{"formula": "Rb3Np2PuTe6", "sg": "No. 162", "xc": "r2SCAN+rVV10", "principal EFG component Vzz at the Te site [×10²¹ V/m²]": 2.03, "EFG asymmetry parameter η at the Te site": 0.41}
{"formula": "C10H14CoN8O2", "sg": "No. 2", "xc": "r2SCAN+rVV10", "C44 [GPa]": 4.6, "C55 [GPa]": 12.5, "C66 [GPa]": 6.6, "C14 [GPa]": 3.5, "C15 [GPa]": 0.5, "C16 [GPa]": -3.5}
{"formula": "Mg2FeRuGe2", "sg": "No. 72", "xc": "DFT-r2SCAN", "principal EFG component Vzz at the Mg site [×10²¹ V/m²]": -1.48, "EFG asymmetry parameter η at the Mg site": 0.27, "Mg quadrupolar coupling constant CQ (absolute value) [MHz]": 7.10, "highest pure quadrupole resonance frequency of magnesium [MHz]": 2.10, "principal EFG component Vzz at the Fe site [×10²¹ V/m²]": 2.71, "EFG asymmetry parameter η at the Fe site": 0.40}
{"formula": "Li2CuW2O8", "sg": "No. 2", "case": "(101) surface, top layer Li, then O and O, from the bulk band edges", "xc": "DFT-r2SCAN", "CBM depth below vacuum [eV]": 4.8}
{"formula": "TlCa2Cl5", "sg": "No. 63", "xc": "a hybrid's calculation of manganese's light (HSE06 ΔSCF on r2SCAN+U's structure, scaled to measurement)", "Eem(Mn²⁺) [eV]": 1.938}
{"formula": "MoPt12Zn3", "sg": "P4/mmm", "xc": "DFT-r2SCAN", "net magnetization [Bohr magnetons per atom]": 0.0}
{"formula": "YTe2", "sg": "No. 129", "case": "holes", "xc": "r2SCAN+SOC", "remark": "The undoped crystal's own electrons and holes change the coefficient by 10 μV/K or more up to 10²⁰ per cm³ at 300 K, up to 10²¹ at 600 K and up to 10²¹ at 900 K, and the second set's often at heavier doping and lower temperature too. Those values hang on the overlap, and on giving electrons and holes the same relaxation time. r2SCAN can close a real gap", "Seebeck coefficient α for a doping density of 1e+20/cm³ at 600 K [uV/K]": 1, "Seebeck coefficient α for a doping density of 1e+21/cm³ at 600 K [uV/K]": 0}
{"formula": "MoSi2 on Si(111)", "experiment": "MoSi2 on Si: Schottky barrier for electrons = 0.55 eV (n-type Si), Schottky barrier for holes = 0.47 eV (p-type)", "xc": "r2SCAN with HSE06 band edges", "remark": "this method failed a lab check: a barrier's change on adding atoms", "electron Schottky barrier [eV]": 0.567, "hole Schottky barrier [eV]": 0.552}